With r²SCAN+rVV10, we obtain for orthorhombic CsSeCN (cesium selenocyanate) (space group Pnma) a highest phonon frequency of 2107 cm-1, a highest longitudinal phonon frequency at gamma of 2107 cm-1, a mean phonon frequency of 349 cm-1, a Debye temperature of the mean phonon frequency of 670 K, a widest phonon gap of 1483 cm-1 and a zero point energy of 64.9 meV/atom. Calculations on L21 Fe2VAl with DFT (r2SCAN) (remark: may be too low, without LO-TO splitting) yield a highest phonon frequency of 461 cm-1. Calculations on trigonal HgGeSe (space group P3m1) with r²SCAN+rVV10 (remark: may be too low, without LO-TO splitting) yield a highest phonon frequency of 276 cm-1. With DFT (r2SCAN), we obtain for RbBF4 (space group Pnma) a highest phonon frequency of 1170 cm-1, a highest longitudinal phonon frequency at gamma of 1170 cm-1, a mean phonon frequency of 390 cm-1, a Debye temperature of the mean phonon frequency of 747 K, a widest phonon gap of 249 cm-1 and a zero point energy of 72.4 meV/atom. With DFT (r2SCAN), we obtain for tetragonal BaBe2N2 (space group I4/mcm) a highest phonon frequency of 1049 cm-1, a highest longitudinal phonon frequency at gamma of 1036 cm-1, a mean phonon frequency of 485 cm-1, a Debye temperature of the mean phonon frequency of 930 K, a widest phonon gap of 21 cm-1 and a zero point energy of 90.1 meV/atom. With DFT (r2SCAN), we obtain for L21 Co2HfSn a highest phonon frequency of 232 cm-1, a mean phonon frequency of 166 cm-1, a Debye temperature of the mean phonon frequency of 318 K, a widest phonon gap of 0 cm-1, a zero point energy of 30.8 meV/atom and an isochoric specific heat at 298 K of 0.227 J/(g K). With r²SCAN+rVV10, we obtain for Zn2Sn2As3P (space group C2) a highest phonon frequency of 336 cm-1, a highest longitudinal phonon frequency at gamma of 336 cm-1, a mean phonon frequency of 174 cm-1, a Debye temperature of the mean phonon frequency of 335 K, a widest phonon gap of 75 cm-1 and a zero point energy of 32.4 meV/atom. Calculations on hexagonal Hf3Cu4Ge2 (space group P-62m) with DFT (r2SCAN) yield a highest phonon frequency of 264 cm-1, a mean phonon frequency of 160 cm-1, a Debye temperature of the mean phonon frequency of 307 K, a widest phonon gap of 0 cm-1, a zero point energy of 29.7 meV/atom and an isochoric specific heat at 298 K of 0.227 J/(g K). With r²SCAN+U, we obtain for sillenite-type Bi12VO20 (remark: may be too low, without LO-TO splitting) a highest phonon frequency of 761 cm-1. With r²SCAN+rVV10, we obtain for rhombohedral AgInTeSe (space group R3m) (remark: may be too low, without LO-TO splitting) a highest phonon frequency of 186 cm-1. With DFT (r2SCAN), we obtain for tetragonal BaSrTiO4 (space group I4mm) a highest phonon frequency of 769 cm-1, a highest longitudinal phonon frequency at gamma of 656 cm-1, a mean phonon frequency of 284 cm-1, a Debye temperature of the mean phonon frequency of 545 K, a widest phonon gap of 75 cm-1 and a zero point energy of 52.9 meV/atom. With r²SCAN+U, we obtain for Ni2SiO4 (space group Fd-3m) a highest phonon frequency of 945 cm-1, a highest longitudinal phonon frequency at gamma of 934 cm-1, a mean phonon frequency of 440 cm-1, a Debye temperature of the mean phonon frequency of 844 K, a widest phonon gap of 204 cm-1 and a zero point energy of 81.8 meV/atom. Experiment gives it a Debye temperature of 708 K (single crystal, from elastic constants, mean sound speed from measured single-crystal elastic constants). With DFT (r2SCAN), we obtain for perovskite LuGaO3 (space group Pnma) a highest phonon frequency of 674 cm-1, a mean phonon frequency of 342 cm-1, a Debye temperature of the mean phonon frequency of 656 K, a widest phonon gap of 15 cm-1, a zero point energy of 63.6 meV/atom and an isochoric specific heat at 298 K of 0.332 J/(g K). Calculations on orthorhombic CuHg2InS4 (space group Pmn21) with DFT (r2SCAN) (remark: may be too low, without LO-TO splitting) yield a highest phonon frequency of 317 cm-1. Calculations on orthorhombic KSi2N3 (space group Cmc21) with DFT (r2SCAN) yield a highest phonon frequency of 1284 cm-1, a highest longitudinal phonon frequency at gamma of 1284 cm-1, a mean phonon frequency of 522 cm-1, a Debye temperature of the mean phonon frequency of 1001 K, a widest phonon gap of 170 cm-1 and a zero point energy of 97.1 meV/atom. Calculations on YMoN3 (space group Cmcm) with DFT (r2SCAN) yield a highest phonon frequency of 959 cm-1, a highest longitudinal phonon frequency at gamma of 954 cm-1, a mean phonon frequency of 391 cm-1, a Debye temperature of the mean phonon frequency of 749 K, a widest phonon gap of 0 cm-1 and a zero point energy of 72.6 meV/atom. Calculations on Ag7SiF12 (space group R-3) with DFT (r2SCAN) (remark: has imaginary modes; may be too low, without LO-TO splitting) yield a highest phonon frequency of 721 cm-1. Calculations on monoclinic Ba6TeSe5 (space group C2/m) with r²SCAN+rVV10 yield a highest phonon frequency of 171 cm-1, a highest longitudinal phonon frequency at gamma of 171 cm-1, a mean phonon frequency of 95 cm-1, a Debye temperature of the mean phonon frequency of 182 K, a widest phonon gap of 0 cm-1 and a zero point energy of 17.7 meV/atom. With DFT (r2SCAN), we obtain for Bi4V2O11 (space group Cm) a highest phonon frequency of 974 cm-1 and a highest longitudinal phonon frequency at gamma of 959 cm-1. With DFT (r2SCAN), we obtain for CaCu3Ti4O12 (space group Im-3) a highest phonon frequency of 763 cm-1, a mean phonon frequency of 356 cm-1, a Debye temperature of the mean phonon frequency of 682 K, a widest phonon gap of 109 cm-1, a zero point energy of 66.2 meV/atom and an isochoric specific heat at 298 K of 0.626 J/(g K). Calculations on triclinic Y6PdBr10 (space group P-1) with r²SCAN+rVV10 yield a highest phonon frequency of 234 cm-1, a highest longitudinal phonon frequency at gamma of 234 cm-1, a mean phonon frequency of 118 cm-1, a Debye temperature of the mean phonon frequency of 226 K, a widest phonon gap of 0 cm-1 and a zero point energy of 21.9 meV/atom. Calculations on monoclinic SrBi2O4 (space group C2/m) with r²SCAN+rVV10 yield a highest phonon frequency of 687 cm-1, a highest longitudinal phonon frequency at gamma of 687 cm-1, a mean phonon frequency of 264 cm-1, a Debye temperature of the mean phonon frequency of 506 K, a widest phonon gap of 23 cm-1 and a zero point energy of 49.1 meV/atom. With DFT (r2SCAN), we obtain for monoclinic NaCuO2 (sodium cuprate(III)) (space group C2/m) a highest phonon frequency of 723 cm-1, a highest longitudinal phonon frequency at gamma of 723 cm-1, a mean phonon frequency of 346 cm-1, a Debye temperature of the mean phonon frequency of 663 K, a widest phonon gap of 71 cm-1 and a zero point energy of 64.3 meV/atom. Calculations on trigonal Ba3TeSe2 (space group P-3m1) with r²SCAN+rVV10 yield a highest phonon frequency of 165 cm-1, a highest longitudinal phonon frequency at gamma of 165 cm-1, a mean phonon frequency of 92 cm-1, a Debye temperature of the mean phonon frequency of 177 K, a widest phonon gap of 0 cm-1 and a zero point energy of 17.2 meV/atom. With r²SCAN+rVV10, we obtain for monoclinic LiTlHPO3 (space group C2) a highest phonon frequency of 2354 cm-1, a highest longitudinal phonon frequency at gamma of 2354 cm-1, a mean phonon frequency of 549 cm-1, a Debye temperature of the mean phonon frequency of 1052 K, a widest phonon gap of 1193 cm-1 and a zero point energy of 102.0 meV/atom. Calculations on KPdZrF7 (space group Pnna) with DFT (r2SCAN) yield a highest phonon frequency of 588 cm-1, a mean phonon frequency of 250 cm-1, a Debye temperature of the mean phonon frequency of 480 K, a widest phonon gap of 0 cm-1, a zero point energy of 46.6 meV/atom and an isochoric specific heat at 298 K of 0.582 J/(g K). With DFT (r2SCAN), we obtain for tetragonal Na5GdMo4O16 (space group I41/a) a highest phonon frequency of 950 cm-1, a highest longitudinal phonon frequency at gamma of 948 cm-1, a mean phonon frequency of 352 cm-1, a Debye temperature of the mean phonon frequency of 675 K, a widest phonon gap of 335 cm-1 and a zero point energy of 65.5 meV/atom. Calculations on rhombohedral KSb(PO4)2 (space group R-3) with DFT (r2SCAN) yield a highest phonon frequency of 1289 cm-1, a highest longitudinal phonon frequency at gamma of 1289 cm-1, a mean phonon frequency of 479 cm-1, a Debye temperature of the mean phonon frequency of 918 K, a widest phonon gap of 248 cm-1 and a zero point energy of 89.0 meV/atom. With r²SCAN+rVV10, we obtain for monoclinic MgSb2F12 (magnesium hexafluoroantimonate) (space group C2) a highest phonon frequency of 733 cm-1, a highest longitudinal phonon frequency at gamma of 733 cm-1, a mean phonon frequency of 322 cm-1, a Debye temperature of the mean phonon frequency of 617 K, a widest phonon gap of 81 cm-1 and a zero point energy of 59.8 meV/atom. Calculations on orthorhombic Zr3Fe2Si3 (space group Cmcm) with DFT (r2SCAN) yield a highest phonon frequency of 408 cm-1, a mean phonon frequency of 237 cm-1, a Debye temperature of the mean phonon frequency of 454 K, a widest phonon gap of 52 cm-1, a zero point energy of 44.1 meV/atom and an isochoric specific heat at 298 K of 0.377 J/(g K). With DFT (r2SCAN), we obtain for KNO3 phase IV (space group Pnma) a highest phonon frequency of 1486 cm-1, a highest longitudinal phonon frequency at gamma of 1486 cm-1, a mean phonon frequency of 486 cm-1, a Debye temperature of the mean phonon frequency of 932 K, a widest phonon gap of 514 cm-1 and a zero point energy of 90.3 meV/atom. With DFT (r2SCAN), we obtain for monoclinic Li2NbO3 (space group C2/m) a highest phonon frequency of 762 cm-1, a highest longitudinal phonon frequency at gamma of 762 cm-1, a mean phonon frequency of 364 cm-1, a Debye temperature of the mean phonon frequency of 698 K, a widest phonon gap of 0 cm-1 and a zero point energy of 67.7 meV/atom.